Simulation summary

Crystal	Space group	measured	Functional	Remark	K0 [GPa]
Ge1 Ni1 Ti1	P-6m2, no. 187	-	r²SCAN	-	167
Sb3 Si1 Zr2	P-4m2, no. 115	-	SevenNet-l3i5 (machine-learned potential)	-	91
Cu2 Si2 Y1	I4/mmm, no. 139	-	r²SCAN	-	125
Ga3 Mo1 O6	P-3m1, no. 164	-	r2SCAN+rVV10	-	211
Ni2FeS2	C2	-	r²SCAN	-	120
B1 CaTe	-	bulk modulus = 41.8 GPa (high-pressure X-ray diffraction)	HSE06+D3	-	45
YCu2	Imma	-	r²SCAN	-	88
Ag3 Na1 O6 Si2	Pca21, no. 29	-	r2SCAN+rVV10	-	79
Mg1 Ni2 Zn3	P6/mmm, no. 191	-	PET-OMat-S (machine-learned potential)	-	98
Au1 Cu2 Mg1	Pmmn, no. 59	-	r²SCAN	-	116
Br5 Fe1 Rb2	I4mm, no. 107	-	PET-OMat-S (machine-learned potential)	not the ground state	9
Mo7 N6	R-3m, no. 166	-	r²SCAN	-	358
Ba1 Pd1 Si1	P213, no. 198	-	r²SCAN	-	68
Ag1 Dy1 Ge1	P-62m, no. 189	-	r²SCAN	-	93
As4 Ba2 Cu3 Fe1	P42/mcm, no. 132	-	r²SCAN	-	63
Al1 La3 Zn2	P-3m1, no. 164	-	r²SCAN	-	48